Simulation summary

CrICl2 (C2/m, monoclinic) | r²SCAN+U+rVV10 | largest local spin moment inside an integration sphere: 2.83 Bohr magnetons
Ba3Mo2O2(PO4)4 (P-1, triclinic), (0 1 0) face, O-terminated, with O and Ba2O2 beneath, from the bulk band edges | r²SCAN+U | surface electron affinity: 3.21 eV
MgPtTeO6 (P-31c, trigonal) | a hybrid's calculation of manganese's light (HSE06 ΔSCF on r²SCAN+U's structure, scaled to measurement) | Eem(Mn²⁺): 2.03 eV
GaP (110) with a Mo2B (001) overlayer, coincidence cell 2 | r²SCAN+rVV10 with HSE06 band edges (remark: this method failed a lab check: a barrier's change between two metals on one substrate) | n-type Schottky barrier height: 1.25 eV | p-type Schottky barrier height: 0.966 eV
Ag2Zn2Ga3 (C2/m) | DFT-r2SCAN | resistivity–mean free path product along the worst axis: 17.1 ×10⁻¹⁶ Ω m²
CuMg14AlO16 (Pmmm, orthorhombic), evaluated at temperature T = 600 K | DFT-r2SCAN | 50% quantile of the κL-weighted phonon frequency distribution: 103 1/cm | 90% quantile of the κL-weighted phonon frequency distribution: 410 1/cm
YAgZrS4 (Imma, orthorhombic) | DFT-r2SCAN | modulus of elasticity in shear: 24.7 GPa | elastic modulus (E): 65.9 GPa | negative ratio of transverse to axial strain: 0.34 | volumetric mass density: 4.17 g/cm3 | modulus of hydrostatic compression: 66.8 GPa | universal elastic anisotropy (AU): 0.55
TlCl (Fm-3m) | LAK | calculated VBM–CBM gap: 2.89 eV [experiment: TlCl (cubic, Pm-3m): band gap = 3.2 eV]
ZnGeTeO6 (P312), at 300 K | DFT-r2SCAN | 50% quantile of the κL-weighted phonon frequency distribution: 84 1/cm | 90% quantile of the κL-weighted phonon frequency distribution: 316 1/cm
acetic acid (C2H4O2) (Pna21, orthorhombic) | r²SCAN+rVV10 | bulk modulus divided by modulus of rigidity: 2.11 | longitudinal wave velocity: 3.75 km s⁻¹ | sound velocity vT (shear mode): 2.02 km s⁻¹ | mean sound velocity vm: 2.26 km s⁻¹ | Debye temperature: 326 K | κph,min: 1.0 W/m-K
melt-quenched amorphous La-Y-Al-O (cation ratio La:Y:Al = 73:18:9) | r²SCAN+rVV10 (remark: a learned potential made the glass) | electronic dielectric constant εel: 4.16 | total static dielectric constant: 24.6
Ni8Rh (I4/mmm, tetragonal) | r²SCAN + SOC | magneto-crystalline anisotropy energy density K_MCA: 0.21 MJ/m³ | anisotropy field: 0.63 T | hardness parameter κ: 0.62 | theoretical maximum energy product: 138 kJ/m³ | spin magnetization: 0.83 T